Calculated properties

## I8 K3 Na3 Pb1 (R-3m, #166)
r2SCAN+rVV10 results
band centre from the valence band top (filled shells, I 5p): -1.16 eV

## Pb1 S2 (Pnnm, #58)
r2SCAN+rVV10 results
remark: elastically unstable
elastic constant (C11): 54.4 GPa
elastic constant (C12): 46.0 GPa
elastic constant (C13): 29.6 GPa
elastic constant (C22): 94.0 GPa
elastic constant (C23): 37.5 GPa
elastic constant (C33): 45.3 GPa

## cubic Laves phase NdIr2
HSE06, corrected for spin-orbit coupling results
energy of formation: -0.80 eV/atom
measured: formation enthalpy -202.8 kJ/mol, or -0.7006 eV/atom (powder, direct synthesis calorimetry)

## Ag4 N2 O2 S1 (Pna2_1, #33)
r2SCAN shifted to the HSE06 gap results
calculated onset above band gap: 0.73 eV
onset of direct absorption at 10 per μm: 2.98 eV
direct absorption at 589 nm: 0.20 per μm
efficiency of an ideal solar cell 0.5 μm thick by direct absorption: 11.0 %